Simulation summary

At the r2SCAN meta-GGA level, In2 O1 Sc4 (I4/mmm) shows a ρ of 4.93 g/cm^3, an energy relative to competing phases of 54 meV per atom, an E_coh per atom of 4.65 eV/atom and a DOS at the Fermi level of 0.19 per eV per atom.
According to r2SCAN meta-GGA, Mg2 Pt5 Rh1 (Pbam) has an imaginary part of the interband dielectric function at 0.5 eV of 54, an imaginary part of the interband dielectric function at 0.75 eV of 42, an imaginary part of the interband dielectric function at 1 eV of 49, an imaginary part of the interband dielectric function at 1.25 eV of 41, an imaginary part of the interband dielectric function at 1.5 eV of 34 and an imaginary part of the interband dielectric function at 2 eV of 21.
At the r2SCAN meta-GGA level, In1 Se2 (Cmcm) shows a CIELAB lightness L* of 63, an a* of 2, a b* coordinate in CIELAB colour space of -5 and a C* value in CIELAB color space of 6.
According to HSE06 hybrid DFT, Nb1 S2 (P-6m2) has a theoretical VBM–CBM gap of 0.46 eV. Measurements on Nb1 S2 (P63/mmc) find a band gap of 0 eV (a metal, no gap).
At the r2SCAN with spin–orbit coupling level, p-type transport in F4 K1 Sc1 (C2/m) (remark: The holes are so heavy that they may hop rather than move in bands, which the calculation assumes) shows a Seebeck coefficient at room temperature and a carrier concentration of 1e+18 cm⁻³ of 816 uV/K, a Seebeck coefficient at room temperature and a carrier concentration of 1e+19 cm⁻³ of 618 uV/K, a Seebeck coefficient at room temperature and a carrier concentration of 1e+20 cm⁻³ of 419 uV/K and a Seebeck coefficient at room temperature and a carrier concentration of 1e+21 cm⁻³ of 219 uV/K.
At the r2SCAN+U level, Cr2 Cu5 O10 (P-1) shows a C11 of 111 GPa, a C12 of 63.9 GPa, a C13 of 56.7 GPa, a C22 of 102 GPa, a C23 of 61.0 GPa and a C33 of 127 GPa.
At the r2SCAN+D3(BJ) level, ordered In0.75Ga0.25Se (R3m) (+0.8% uniaxial strain along [11-20]) shows a theoretical direct band gap of 0.732 eV.
At the r2SCAN+rVV10 level, a TiB(101)/Mg2Si(111) junction (remark: this method failed a lab check: work of separation) shows a work per unit area to separate the interface into two free surfaces of 2.51 J/m^2.
According to r2SCAN with HSE06 band edges, O vacancy in Ra2B5O9I (Pnn2) (site 4c at 0.23 0.3 0.05, in the growth that favours it most) (remark: further charges may be stable) has a defect formation energy ΔHD,q (q = +2, EF = EV) of -3.82 eV, a defect formation energy ΔHD,q (q = +1, EF = EV) of -0.59 eV and a defect formation energy ΔHD,q (q = 0, EF = EV) of 2.44 eV.
At the r2SCAN+rVV10 level, C9H13F6N2O2PRu (P1) shows a n(C 2p) per atom summed over filled states of 2.8, an occupied C 2p band center relative to the valence band maximum of -5.47 eV, a n(P 3p) per atom summed over filled states of 0.8, an occupied P 3p band center relative to the valence band maximum of -8.51 eV, a n(O 2p) per atom summed over filled states of 4.7 and an occupied O 2p band center relative to the valence band maximum of -3.76 eV.
At the r2SCAN meta-GGA level, NaLuRuH6 (F-43m) (+2.25% shear strain between [110] and [001]) shows a wavenumber of the lowest-lying optical phonon at the Brillouin zone centre (negative if imaginary) of 132.8 cm^-1, an average ε∞ of 4.979 and a direction-averaged n(0) of 2.231.
According to HSE06 hybrid DFT, a missing Si atom (v_Si) in CaSiO3-walstromite (site 2i at 0.27 0.77 0.98) (remark: further charges may be stable) has a transition level (0/+2) above Ev of 1.38 eV, a transition level (0/+2) below Ec of 5.23 eV, an acceptor level (-1/0) above Ev of 2.47 eV, an acceptor level (-1/0) below Ec of 4.14 eV, a double acceptor level (-2/-1) above Ev of 3.74 eV and a double acceptor level (-2/-1) below Ec of 2.86 eV.
According to r2SCAN meta-GGA, Eu2 O2 S1 (P-3m1) has a bulk-to-shear modulus ratio of 1.83, a longitudinal wave speed cL of 5.06 km/s, a speed of sound (transverse waves) of 2.85 km/s, a Debye velocity of 3.17 km/s, a Debye characteristic temperature of 363 K and a κ_min of 0.89 W/(m K).
According to rVV10, Cd3HgSSe2Te (Cm) (remark: doubtful: it includes the strain energy of another functional's geometry) has an energy of mixing ΔE_mix (reference states: Cd4SSe2Te and Hg4SSe2Te, both in space group I-42m) of 2.514 meV per atom.
At the r2SCAN+rVV10 level, single-layer InSe/Rh(111) shows an unrelaxed work of separation W_sep of 1.203 J/m^2, an interface distance d of 2.259 Å, a work function Φ of the contact of 5.244 eV and a change in E_vac after adding the 2D layer of -0.623 eV.
At the r2SCAN+rVV10 level, a (301)-oriented surface of Ba1 Mg1 Sb2 (Pnma) shows a γ_surf of 0.61 J/m^2.
At the GGA-PBEsol level, ordered Ba0.5Sr0.5F (R-3m) (+3% biaxial strain in the (0001) plane) shows a wavenumber of the lowest-lying optical phonon at the Brillouin zone centre (negative if imaginary) of 71.04 cm^-1.
At the r2SCAN meta-GGA level, Lu3BC3 (Cmcm) shows an electric field gradient Vzz at B of -3.25 ×10²¹ V/m², an electric field gradient asymmetry η at the boron nucleus of 0.05, a size of the B NMR quadrupolar coupling CQ of 3.19 MHz and a highest NQR transition frequency for B of 1.60 MHz.
According to r2SCAN meta-GGA, MgZn7O8 (Cm) (remark: signs depend on the cell's orientation) has a d11 coefficient for second-harmonic generation of -15.3 pm/V, a d12 coefficient for second-harmonic generation of 5.88 pm/V, a d13 coefficient for second-harmonic generation of 5.79 pm/V, a d32 coefficient for second-harmonic generation of 0.96 pm/V, a d33 coefficient for second-harmonic generation of -0.92 pm/V and a d31 coefficient for second-harmonic generation of -0.04 pm/V.
According to r2SCAN+rVV10, Al2 S2 Te1 (I41md) has a root-mean-square displacement of Al along one axis at 0 K of 0.054 Å, a root-mean-square displacement of Te along one axis at 0 K of 0.045 Å and a root-mean-square displacement of S along one axis at 0 K of 0.052 Å.
According to r2SCAN meta-GGA, Cu1 Mg2 Pt5 (I4/mmm) has a theoretical Eg^SOC of 0.00 eV.
At the r2SCAN meta-GGA level, HoTl3 (Pm-3m) shows a modulus of rigidity of 17.2 GPa, an elastic modulus of 46.9 GPa, a Poisson coefficient of 0.36, a ρ of 12.4 g/cm^3, a B of 55.9 GPa and a universal elastic anisotropy index of 0.35.
According to r2SCAN meta-GGA, Au4 Ca1 Cu1 Ga2 (R-3m) has a hyperbolic spectral bandwidth Δ(ħω) of 0.00 eV and an average interband ε₂ between 800 and 2500 nm of 34.
At the r2SCAN meta-GGA level, Au1 Co2 Hf1 (P4/mmm) shows a ρλ product along the least favorable axis of 31.8 ×10⁻¹⁶ Ω m² and a spin polarization P of the electric current of -26 %.
According to r2SCAN with HSE06's shift, a-Ge29Sb19Te23Se29 (at.%) (remark: a learned potential made the glass; this method failed a lab check: Tauc gap, between like materials) has a theoretical band gap energy by the Tauc method of 0.690 eV.
At the r2SCAN+rVV10 with HSE06 band edges level, I41/amd NbBO4(110) on Cmcm InVO4(001) shows a valence band offset of NbBO4 with respect to InVO4 of 0.48 eV and a conduction band offset of NbBO4 with respect to InVO4 of 0.13 eV.
At the r2SCAN+rVV10 level, KCaAsO4·8H2O (Amm2) shows a density of states effective mass of holes of 8.5 m_e, a NV (300 K) of 6.2e+20 cm^-3 and a VB1–VB2 splitting of 0.02 eV.
According to GGA-PBEsol, NaLi2MoF6 (R-3) (remark: without LO-TO splitting) has a highest phonon wavenumber at q = 0 (without LO–TO splitting) of 527 cm^-1.
According to HSE06 hybrid DFT, Ce1 F8 Li2 U1 (I-4) has a size of the largest magnetic moment inside any uranium atomic sphere of 2.52 Bohr magnetons and a size of the largest magnetic moment inside any cerium atomic sphere of 0.95 Bohr magnetons.
At the r2SCAN meta-GGA level, Au1 Ba1 Ge1 Zn2 (I4mm) shows a C11 of 117 GPa, a C12 of 26.1 GPa, a C13 of 51.0 GPa, a C33 of 86.7 GPa, a C44 of 37.9 GPa and a C66 of 22.2 GPa.
At the strained cells' levels (r2SCAN, without spin-orbit coupling) level, Hg3SeF4 (Cc) shows an electron deformation potential of 0.8 eV.
At the r2SCAN+rVV10 level, Ag2 Eu1 Te2 (P-3m1) shows a n(Ag 4d) per atom summed over filled states of 9.8, an occupied Ag 4d band center relative to the valence band maximum of -5.20 eV, a n(Eu 5d) per atom summed over filled states of 1.5, a n(Eu 4f) per atom summed over filled states of 7.0, an occupied Eu 4f band center relative to the valence band maximum of -0.31 eV and a n(Te 5s) per atom summed over filled states of 1.7.